Simulation summary

Compound; Space group; Case; Theory; Remark; Result; measured
Ba₂Sr₂Sb₃; C2/m; -; r²SCAN+rVV10; -; "effective hole mass parallel to a 1.1 m₀; effective hole mass parallel to b 1.6 m₀; hole effective mass perpendicular to the ab plane 8.5 m₀"; -
double perovskite barium magnesium tungstate; -; Co on the Mg site (Co_Mg), in the growth that favours it most; r²SCAN with HSE06 band edges; further charges may be stable; "formation energy in the +3 charge state with the Fermi level at the valence band maximum -4.22 eV; formation energy in the +2 charge state with the Fermi level at the valence band maximum -3.07 eV; formation energy in the +1 charge state with the Fermi level at the valence band maximum -1.79 eV; formation energy in the -1 charge state with the Fermi level at the valence band maximum 3.45 eV"; -
NbV4Ni4P4; I4/m; -; r²SCAN; -; "nearest-neighbour Ni–P distance 2.16 Å; nearest-neighbour V–P distance 2.44 Å; nearest-neighbour Nb–P distance 2.52 Å"; -
Ti₄C₂S; Cmcm; -; r²SCAN; -; "carbon electric field gradient (V_zz) -0.57 ×10²¹ V/m²; asymmetry parameter η of the C EFG tensor 0.68; sulfur electric field gradient (V_zz) 3.96 ×10²¹ V/m²; asymmetry parameter η of the S EFG tensor 0.73; S quadrupolar coupling constant C_Q (absolute value) 6.65 MHz; highest pure quadrupole resonance frequency of sulfur 3.61 MHz"; -
Gd₂Pt₄ZnSi₃; P4̄m2; -; r²SCAN; -; magnetic moment 0.0 μ_B/atom; -
CaScSe2; P4/mmm; -; SCAN+rVV10; -; formation energy -2.0 eV atom⁻¹; -
YMnAlS₄; Imma; -; r²SCAN; -; "aluminum electric field gradient (V_zz) -0.70 ×10²¹ V/m²; asymmetry parameter η of the Al EFG tensor 0.58; Al quadrupolar coupling constant C_Q (absolute value) 2.49 MHz; highest pure quadrupole resonance frequency of aluminum 0.706 MHz"; -
cobalt(II) antimonate (CoSb₂O₆); P321; -; r²SCAN+U; -; "VBM offset between the two spin channels 0.06 eV; E_CBM(opposite spin) − E_CBM 0.02 eV"; -
BiP₃O₄F₄; P1; -; LDA; doubtful: it includes the strain energy of another functional's geometry; formation energy -2.0 eV atom⁻¹; -
Y₃Sc₂InN₆; C2/m; +3.6% uniaxial strain along [010], other dimensions held; r²SCAN; -; lowest zone-center optical phonon frequency (negative if imaginary) -147.9 1/cm; -
calcium wolframate (CaWO₄); I4₁/a; -; LDA; from a calculation that gave no moduli; "c11 164 GPa; c12 87.4 GPa; c13 52.4 GPa; c33 148 GPa; c44 31.0 GPa; c66 29.6 GPa"; C11 150.6 GPa (4.2 K, ultrasound velocities), C12 55.4 GPa (single crystal, 293 K), C13 41 GPa (scheelite, single crystal, 298 K), C33 130.2 GPa (300 K, ultrasound velocities), C44 33.5 GPa (tetragonal, single crystal, 298 K), C66 45.07 GPa (300 K, ultrasound velocities)
CaCdPH; P63mc; -; r²SCAN; -; "m_e* (DOS) 1.1 m₀; conduction-band effective DOS at 300 K 2.8e+19 cm⁻³; energy separation to the next conduction band 0.88 eV; hole effective mass 0.64 m₀; valence-band density-of-states effective mass 1.1 m₀; effective DOS N_v (T = 300 K) 2.9e+19 cm⁻³"; -